Formula, Symmetry, Case, Theory, Remark, Result, measured
InGaF6, R-3, -, HLE17, -, average electron effective mass 0.60 m_e, -
orthorhombic Y2TiO5, Pnma, neutral O vacancy, HSE06, -, vacancy-induced Δμ_tot 0.00 μB, -
Zn₃Sr₃Si, C2/m, -, r2SCAN, -, ε_2 at 3 eV excluding the intraband (Drude) term 10; ε_2 at 5 eV excluding the intraband (Drude) term 4.3, -
TiPbO₃, C2/c, -, HSE06, -, calculated E_g^dir 3.96 eV; calculated SOC-corrected band gap 3.75 eV; calculated smallest same-k valence-to-conduction gap with SOC 3.84 eV, -
Al₃Ir₃TiHf₂Mg₃, Imm2, "biaxial ε_∥ = -0.75%, (001) plane", HSE06, -, calculated band gap 1.5 eV, -
RuPbCsBr₆, C2, -, r²SCAN+rVV10, -, energy above the convex hull 74 meV/atom; cohesive energy of the solid 3.11 eV per atom; theoretical density 4.76 g/cm³; E_form (SOC) -0.917 eV per atom, -
SrAuZn2Si, Imm2, -, r2SCAN, -, ε_2 at 0.5 eV excluding the intraband (Drude) term 25; ε_2 at 0.75 eV excluding the intraband (Drude) term 16; ε_2 at 1 eV excluding the intraband (Drude) term 14; ε_2 at 1.25 eV excluding the intraband (Drude) term 12; ε_2 at 1.5 eV excluding the intraband (Drude) term 19; ε_2 at 2 eV excluding the intraband (Drude) term 17, -
BiSeI, Pnma, -, HSE06 + SOC, -, ratio of a-axis electrical conductivity to relaxation time at 900 K without doping 0.0011 ×10¹⁸ per Ω m s; intrinsic σ/τ along b at 900 K 0.0055 ×10¹⁸ per Ω m s; relaxation-time-normalized electrical conductivity of the undoped crystal parallel to the c axis at 900 K 0.0018 ×10¹⁸ per Ω m s, -
CuHfGe, Pnma, -, r2SCAN, -, mean Bader charge on hafnium atoms 1.49 e; mean Bader charge on copper atoms -0.41 e; mean Bader charge on germanium atoms -1.08 e, -
GaInZnSe₂S₂, P1, -, r2SCAN, -, B/G ratio 1.79; longitudinal acoustic velocity 3.98 km s⁻¹; S-wave velocity V_S 2.25 km s⁻¹; average acoustic velocity 2.51 km s⁻¹; Debye temperature (Θ_D) 257 K; theoretical minimum κ_L 0.56 W m⁻¹ K⁻¹, -
Nb₂MnCa₂O₈, C2/c, -, HSE06, -, highest Mn on-site moment magnitude within atom-centered spheres 4.24 μB, -
Ag₂Mg₆Ba, P4/mmm, "In dopant on a Mg site (site 2 of 3), 2.08% In doping", r²SCAN-L, -, density of electronic states g(E) within roughly 0.4 eV on either side of the Fermi level 0.493 states/eV per atom, -
ZrLa₃Rb₃Se₈, R3̄m, -, HSE06, -, calculated E_g^dir 2.46 eV; calculated SOC-corrected band gap 2.30 eV; calculated smallest same-k valence-to-conduction gap with SOC 2.30 eV, -
SnAs2O4, P21/c, -, r2SCAN, -, elastic constant C46 0.9 GPa, -
NiPuC₂(010) slab, Amm2, film 4.5 angstroms in thickness, vdW-DF-cx+SOC, -, density of electronic states g(E) within roughly 0.2 eV on either side of the Fermi level 1.696 states/eV per atom; highest spin magnetic moment among all atomic sites 4.591 μB; magnitude of the largest atomic orbital magnetic moment 2.543 μB, -
Cu2SnS3, Cc, at 300 K, r2SCAN, -, κ_L 5.9 W m⁻¹ K⁻¹; isotopically pure lattice thermal conductivity 5.9 W m⁻¹ K⁻¹; κ_ph with boundary scattering for 100 nm grains 2.8 W m⁻¹ K⁻¹; thermal diffusivity α (lattice only) 3.1 mm²/s; volumetric heat capacity at constant volume 1.91 MJ/(m³ K); anharmonic phonon line width in % of frequency (heat-capacity-weighted average) 2.6, "thermal conductivity 2.38 W/(m K) (polycrystal, 94% dense, 323 K, less the electrons' part, laser flash)"
AcCa₂LiSe₄, P2/m, -, r²SCAN+rVV10 shifted to the HSE06 gap, -, calculated E_onset − E_g 0.93 eV; photon energy at which the direct absorption coefficient reaches 10 μm⁻¹ 3.66 eV; direct absorption coefficient at 589 nm 0.00 per μm; ideal solar cell efficiency for a 0.5 μm thick absorber with direct absorption only 2.6 %, -
ZrPO₄F, C2/c, Nb dopant on a Zr site, HSE06, -, trap level E_t − E_v (+1/0) 3.29 eV; trap depth E_c − E_t (+1/0) 2.84 eV; trap level E_t − E_v (0/-1) 4.67 eV; trap depth E_c − E_t (0/-1) 1.47 eV, -
C₂₀H₂₈N₂O₄, P1̄, -, r²SCAN+rVV10, -, first-neighbor distance r(H–N) 1.04 Å; first-neighbor distance r(C–H) 1.08 Å; first-neighbor distance r(C–O) 1.26 Å; nearest-neighbour C–C distance 1.34 Å, -
NpCaSr₂N₄, Fmm2, -, HSE06, -, calculated band gap 2.4 eV, -
amorphous C₆₅B₂₉N₆ (ρ = 2.743 g/cm³), -, -, r²SCAN+rVV10, a learned potential made the glass, pressure P 7.8 GPa, -
Rb10Se4S, I4/m, -, r²SCAN+rVV10, -, first-neighbor distance r(Rb–S) 3.37 Å; first-neighbor distance r(Rb–Se) 3.44 Å, -
Zr₅Si₂Te, I4/mcm, -, r2SCAN, -, ε_2 at 0.5 eV excluding the intraband (Drude) term 47; ε_2 at 0.75 eV excluding the intraband (Drude) term 38; ε_2 at 1 eV excluding the intraband (Drude) term 31; ε_2 at 1.25 eV excluding the intraband (Drude) term 26; ε_2 at 1.5 eV excluding the intraband (Drude) term 22; ε_2 at 2 eV excluding the intraband (Drude) term 18, -
La4PtGa3, Pmm2, -, r2SCAN, -, bulk modulus B 57 GPa, -
PbY₃C, Pm3̄m, -, r2SCAN, -, density of electronic states g(E) within roughly 0.2 eV on either side of the Fermi level 0.435 states/eV per atom, -
HfTi2Pd4Sb4, I-42m, -, r2SCAN, -, square root of the per-axis mean-square displacement (MSD) of Hf at 298 K 0.070 Å; square root of the per-axis mean-square displacement (MSD) of Ti at 298 K 0.077 Å; square root of the per-axis mean-square displacement (MSD) of Pd at 298 K 0.079 Å; square root of the per-axis mean-square displacement (MSD) of Sb at 298 K 0.078 Å, -
cubic TiC, -, -, r²SCAN+rVV10, -, enthalpy of formation -1.0 eV per atom, "formation enthalpy -44.1 kcal/mol, or -0.956 eV/atom (298 K)"
SnNiTe₂, R3̄m, -, r2SCAN, -, "density of electronic states g(E) within roughly 0.2 eV on either side of the Fermi level 0.670 states/eV per atom; average Fermi velocity 6.733 10⁵ m/s; Drude ħω_p (rms average over x, y and z) 6.565 eV; bare in-plane plasma frequency ω_p,ab 6.342 eV; bare c-axis plasma frequency ω_p,c 6.989 eV; product of resistivity and electron mean free path, averaged over directions 9.177 10⁻¹⁶ Ω m²", -
LuF₃, P6₃/mmc, -, LDA, -, average electron effective mass 0.44 m_e, -
AgBaSeF, P4/nmm, -, r2SCAN, -, square root of the per-axis mean-square displacement (MSD) of Ag at 0 K 0.053 Å; square root of the per-axis mean-square displacement (MSD) of Ba at 0 K 0.039 Å; square root of the per-axis mean-square displacement (MSD) of Se at 0 K 0.045 Å; square root of the per-axis mean-square displacement (MSD) of F at 0 K 0.066 Å, -
Zr₇Am₂O₁₆, R3̄, -, r2SCAN, -, energy above the convex hull 1 meV/atom; cohesive energy of the solid 7.22 eV per atom; theoretical density 7.19 g/cm³; E_form (SOC) -3.612 eV per atom, -
amorphous Te₅₄Si₂₉Ge₁₇, -, -, r²SCAN with HSE06's shift, "a learned potential made the glass; this method failed a lab check: Tauc gap, between like materials", calculated E_g (Tauc) 0.914 eV, -